EAM (force field) predicts that B2 MgAg (+1.5% biaxial strain in the (001) plane) has a lowest zone-center optical phonon frequency (negative if imaginary) of 226.7 cm^-1.
DFT-PBEsol gives Al2NP [Pmc2_1] (on the lattice of Ga2NP) a calculated Eg of 0.42 eV.
DFT-PBEsol gives α-Sn (+1.5% biaxial strain in the (001) plane) a lowest zone-center optical phonon frequency (negative if imaginary) of 178.1 cm^-1.
DFT (r2SCAN) predicts that ordered Na0.5Li0.5N3 [P3m1] has a net spin moment of 0.00 μB/atom.
PBEsol, harmonic gives CaIn2Sn [P4/mmm] a lowest non-acoustic phonon frequency at Γ using the PBEsol functional (negative values denote imaginary modes) of 70 cm^-1, a GGA-PBEsol frequency of the top Gamma-point phonon excluding the LO shift of 189 cm^-1, a lowest phonon frequency at cell-doubling q-points (PBEsol, negative if imaginary) of -8 cm^-1 and a maximum lattice vibrational frequency at the PBEsol level of 195 cm^-1.
hybrid DFT (HSE06) gives RbTlTa2O6 [Imma] a calculated Eg^dir of 2.34 eV.
DFT (r2SCAN) gives CaMg3Mn2N4 [P3m1] a mass density of 3.84 g/cm3 and a crystal binding energy relative to isolated atoms of 4.02 eV atom⁻¹.
In experiments on Al0.5Ga0.5Sb (alloy, F-43m), the Knoop hardness is 335 kgf/mm² (polycrystal). DFT-PBEsol gives GaAlSb2 [P-4m2] a C13 of 39.00 GPa, a C33 of 80.82 GPa, a C44 of 37.86 GPa, a ν_VRH of 0.262, an empirical-model Hv of 4.545 GPa and a vL (polycrystal) of 4.373 km/s.
r2SCAN+rVV10 predicts that a (100)-oriented surface of CuFe2S6 [P2_1/c] (no spin) has a specific surface energy of 0.98 J/m^2.
In experiments on unstrained SrSe (NaCl type, Fm-3m), the smallest direct gap is 4.47 eV (single crystal, 2 K, direct gap at X point). r2SCAN+D3(BJ) predicts that rock-salt SrSe [Fm-3m] (-0.8% uniaxial strain along [110]) has a calculated direct gap Eg,dir of 3.193 eV.
r2SCAN+rVV10 gives Y2CI [P6_3/mmc] a volume per atom of 22.4 Å³ per atom.
r2SCAN+SOC gives ordered NbZr0.5Ti0.5N2 [P4mm] (on the lattice of Hf2ZrTiN4) an average DOS within approximately ±0.2 eV of the Fermi level of 0.437 states/eV per atom.
r2SCAN+U predicts that BiMn2O2(PO4) [Cmcm] has a net spin moment of 0.00 μB/atom.
rev-vdW-DF2 gives a nanosheet of WAsBr [Pm] (2 layers) a cleavage energy Ecl of 0.48 J/m^2.
Experimentally, FeF3 (hexagonal) has a density of 3.52 g/cm³. r2SCAN+U gives FeF3 [P63/mmc] a mass density of 2.89 g/cm3.
DFT-PBEsol gives ordered Sc0.25Al0.75N [Cm] an incompressibility of 180 GPa.
hybrid DFT (HSE06) predicts that OsSi2 [C2/m] has a calculated Eg^dir of 1.08 eV.
r2SCAN+rVV10 predicts that YTiS3 [Pnma] has a formation enthalpy of -2.01 eV atom⁻¹.
DFT (r2SCAN) predicts that Ni2CoGa [P4/mmm] has a volume per atom of 11.3 Å³ per atom.
In the lab, Ru (P63/mmc) at ambient pressure shows a volume of 13.55 Å³/atom (diffraction). GFN1-xTB (tight binding) gives hcp Ru [P63/mmc] (at 4.5 GPa) a volume per atom of 13.8 Å³ per atom.
PET-OMAD-S (machine-learned potential) gives K4IF3 [Pm-3m] a polycrystalline shear modulus in the Voigt-Reuss-Hill approximation of 11.31 GPa, a modulus of elasticity (Hill average) of 28.53 GPa, a highest zone-center phonon frequency of the computed cell of 252.3 cm^-1, a ν_VRH of 0.261, a vL (polycrystal) of 3.730 km/s and a S-wave velocity of the polycrystalline material of 2.120 km/s.
DFT (r2SCAN) predicts that TaVSi [P-62m] has a maximum atomic magnetic moment μ_max of 1.16 μB, a volume magnetization μ0M of 0.33 T, an absolute DOS spin polarization at EF of 23 % and a magnetic energy difference ΔE = E_other − EFM (lowest-energy other order) of 100 meV per magnetic atom.
DFT (r2SCAN) predicts that Li4CuCl5 [P2_1/m] has a volume per atom of 17.4 Å³ per atom.
Measurements on Cs2NaGdBr6 (Fm-3m) find a density of 4.19 g/cm³. r2SCAN+rVV10 gives elpasolite Cs2NaGdBr6 a mass density of 4.30 g/cm3, an energy above the convex hull of competing phases of -13 meV per atom and a crystal binding energy relative to isolated atoms of 3.68 eV atom⁻¹.
rev-vdW-DF2 predicts that α-GeSe [Pnma] (remark: doubtful) has a direction-averaged hole mass mh (harmonic mean) of 0.319 m_0.
DFT (LDA) gives W2IrPt [Pmm2] an average DOS within approximately ±0.2 eV of the Fermi level of 0.479 states/eV per atom and a Fermi velocity averaged over the Fermi surface of 5.537 10⁵ m/s.
r2SCAN+rVV10 gives CsGeH3 [Cm] a formation enthalpy of -0.20 eV atom⁻¹.
DFT (r2SCAN) gives Cu2Al3 [P-3m1] (-1% biaxial strain in the (0001) plane) an average DOS within approximately ±0.2 eV of the Fermi level of 0.201 states/eV per atom, a ΔE vs. the undeformed cell of 2.721 meV per atom and a mean biaxial stress (tension positive) of -3.055 GPa.
DFT (r2SCAN) gives half-Heusler ScRhTe a mass density of 7.40 g/cm3 and a crystal binding energy relative to isolated atoms of 5.11 eV atom⁻¹.
In experiments on Na3SbO4 (phase not stated), the formation enthalpy is -346.4 kcal/mol. DFT (r2SCAN) predicts that Na3SbO4 [P2/c] has a formation enthalpy of -1.83 eV atom⁻¹.
As measured, YPt3 (Pm-3m) has a formation enthalpy of -348 kJ/mol (by direct synthesis calorimetry). optB88-vdW predicts that L12 YPt3 [Pm-3m] has a formation enthalpy of -1.06 eV atom⁻¹.
DFT-PBE gives a (0001)-oriented film of Ge3N4 (about 8 Å thick, with As for the outermost N) an EA of 4.58 eV.